* Na2Te (space group Pnma): vdW-DF-cx calculated smallest direct gap 1.739 eV
* MgZnO2 (space group P3m1), +1.5% uniaxial strain along [0001]: r2SCAN calculated smallest direct gap 2.277 eV; vs measured: MgZnO2 (alloy, P63mc): band gap 4.5 eV (film)
* zinc-blende CdTe (space group F-43m), -3% uniaxial strain along [111], other dimensions held: PBE calculated smallest direct gap 0.735 eV; vs measured: unstrained CdTe (zincblende, F-43m): band gap 1.49 eV (298 K, direct)
* BaPbHf₂O₆ (space group No. 25): r2SCAN calculated smallest direct gap 4.238 eV
* rock-salt barium monoselenide (space group No. 225), under biaxial strain of -2% in the (001) plane: WC calculated smallest direct gap 1.913 eV; vs measured: unstrained BaSe (NaCl type, Fm-3m): smallest direct gap 3.66 eV (single crystal, 2 K, direct gap at X point)
* cristobalite-type BPO4 (space group I-4), +0.5% biaxial strain in the (110) plane: r2SCAN calculated smallest direct gap 8.401 eV
* CaGaSiH (space group P3m1): GW (G0W0@PBE) calculated smallest direct gap 1.774 eV
* strontium monosulfide (space group No. 225), lattice fixed to that of CaS: PBE calculated smallest direct gap 2.411 eV; vs measured: unstrained SrS (NaCl type, Fm-3m): smallest direct gap 4.83 eV (single crystal, 2 K, direct gap at X point)
* InAl₂PAs₂ (space group No. 119): B3LYP calculated smallest direct gap 2.471 eV
* zinc-blende Si₀.₅Ge₀.₅, pressure: 1.5 GPa: PBE0 calculated smallest direct gap 3.280 eV
* YAlN₂ (space group No. 156), under biaxial strain of -2% in the (0001) plane: HSE06@PBE calculated smallest direct gap 3.927 eV
* scheelite SrWO4 (space group I41/a): HSE06@PBE calculated smallest direct gap 6.213 eV
* cubic boron monoarsenide (space group No. 216): GW (G0W0@PBE) calculated smallest direct gap 4.087 eV; vs measured: smallest direct gap 4.12 eV (zinc blende, 300 K, spectroscopic ellipsometry)
* MgTlH3 (space group Pm-3m), +3% biaxial strain in the (110) plane: HSE06@PBE calculated smallest direct gap 3.613 eV
* LiYS₂ (space group No. 166): HSE06@PBE calculated smallest direct gap 4.048 eV
* cubic perovskite CsHgF₃, pressure: 2.5 GPa: PBEsol calculated smallest direct gap 2.819 eV
* lanthanum zirconium oxide pyrochlore, +1% uniaxial deformation along [111], cell otherwise fixed: PBEsol calculated smallest direct gap 3.862 eV
* Ga3N2P (space group Imm2): PBEsol (remark: doubtful: the gap is so narrow that the bands may be crossed or inverted) calculated smallest direct gap 0.170 eV
* Sn₂GeSeTe₂ (space group No. 156): PBEsol calculated smallest direct gap 0.377 eV
* fluorite-type tin(IV) oxide (space group No. 225): rSCAN calculated smallest direct gap 2.036 eV; vs measured: SnO2 (tetragonal, P42/mnm): band gap 3.6 eV
* GaAlN2 (space group P3m1), +1% biaxial strain in the (0001) plane: GW (G0W0@PBE) calculated smallest direct gap 4.223 eV
* BeZnSeTe (space group No. 156), under biaxial strain of +1.5% in the (0001) plane: r2SCAN calculated smallest direct gap 1.821 eV
* wurtzite GaN (space group P63mc), at 9 GPa: GW (G0W0@PBE) calculated smallest direct gap 3.430 eV; vs measured: GaN (hexagonal, P63mc) at ambient pressure: band gap 3.4 eV
* BaFCl (space group P4/nmm), on the lattice of SrFCl: HSEsol calculated smallest direct gap 6.184 eV
* TiPtSi (space group F-43m), on the lattice of HfPtSi: GW (G0W0@PBE) calculated smallest direct gap 2.057 eV
* potassium bromoplatinite (space group No. 123): PBEsol calculated smallest direct gap 1.435 eV
* ordered Ge₀.₅Si₀.₅O₂ (space group No. 82): PBEsol calculated smallest direct gap 4.803 eV
* WCrS2Se2 (space group P3m1), -1% biaxial strain in the (0001) plane: PBEsol calculated smallest direct gap 0.619 eV
* hexagonal diamond elemental silicon, pressure: 2 GPa: HSE06@PBE calculated smallest direct gap 1.758 eV; vs measured: Si (Fd-3m) at ambient pressure: smallest direct gap 3.4 eV (298 K, at Γ)
* ordered Cd₀.₅Zn₀.₅S (space group No. 115): MS2 calculated smallest direct gap 1.809 eV
* beryllium tungstate (space group No. 216): PBE0@PBE calculated smallest direct gap 7.461 eV
* Al₃SbAs₂ (space group No. 119): vdW-DF-cx calculated smallest direct gap 1.196 eV